DFT results

Calculations on monoclinic AlSO₄F [C2/c] with DFT-HSE06 yield a total magnetic moment per atom of 0.00 μ_B/atom.
With BLYP, we obtain for AgAuTl2O4 [P-6m2] (remark: doubtful) a mean density of states in a window of roughly ±0.4 eV centred on EF of 0.156 states/eV per atom.
Calculations on cubic Al₂ScLu [Fm3̄m] with DFT-r2SCAN yield an average volume per atom of 20.2 A^3/atom.
With PBE+D3(BJ), we obtain for monoclinic Mo₂Ta₂S₅Se₃ [Pm] a calculated density of 6.917 g/cm³, a mean distance to the closest neighbouring atom of 2.454 angstrom, a length of lattice vector a of 5.676 angstrom, a b of 3.281 angstrom, a unit-cell edge length c of 12.26 angstrom and an angle β between the conventional lattice vectors a and c of 90.73 °.
In the lab, unstrained CuAlO2 (R-3m) shows a volume of 10.04 Å³/atom (diffraction). Calculations on delafossite copper aluminum dioxide [R3̄m] (+1% biaxial strain in the (0001) plane) with DFT-PBE yield an average volume per atom of 10.4 A^3/atom.
Calculations on orthorhombic AuCoSe₂Br₄ [Fdd2] with r2SCAN+rVV10 yield an average volume per atom of 25.7 A^3/atom.
In the lab, Fe2TiO4 (phase not stated) shows an ordered moment of 4.2 μB (for Fe, 4.2 K). In the lab, Fe2TiO4 (spinel, Fd-3m) shows a saturation moment per atom of 0.0514 μB. With r2SCAN+U, we obtain for Fe2TiO4 [I41/a] a max. atomic moment of 3.45 μ_B, a spontaneous magnetization of 1.20 T and an energy gain of the FM state over the most stable alternative spin configuration of 2 meV per magnetic atom.
As measured, MgO (magnesia, Fm-3m) at ambient pressure has a band gap of 7.8 eV. Calculations on periclase (magnesium monoxide) (at 3 GPa) with GW (G0W0@PBE) yield a calculated E_gap of 7.38 eV.
Calculations on orthorhombic Al₅PdNiLa [Imm2] with DFT-r2SCAN yield a resistivity ρ at 300 K of 13.2 μΩ·cm.
Calculations on orthorhombic NbTaCs₂O₆ [Pmm2] with DFT-PBE yield a static k value of 27.8.
Calculations on trigonal La₂RbAsS₂ [P3̄m1] with DFT-HSE06 yield a calculated smallest valence-to-conduction band separation at the same k-point of 2.00 eV.
With r2SCAN+rVV10, we obtain for tetragonal AgCs₂TeBr₆ [I4/mmm] a calculated E_gap of 0.00 eV.
Calculations on monoclinic SnRb₂Cl₄ [C2/m] with DFT-HSE06 yield a calculated smallest valence-to-conduction band separation at the same k-point of 3.70 eV and a calculated band-gap energy (incl. SOC) of 3.35 eV.
With DFT-r2SCAN, we obtain for trigonal LaLiS₂ [P3m1] an electronic contribution to the dielectric constant of 4.63.
Calculations on TaFeP [P-62m] with DFT-r2SCAN yield an average volume per atom of 12.8 A^3/atom.
Calculations on monoclinic W₂Zn₂Cs₃Cl₁₃ [Cm] with r2SCAN+U+rVV10 yield an average volume per atom of 27.5 A^3/atom.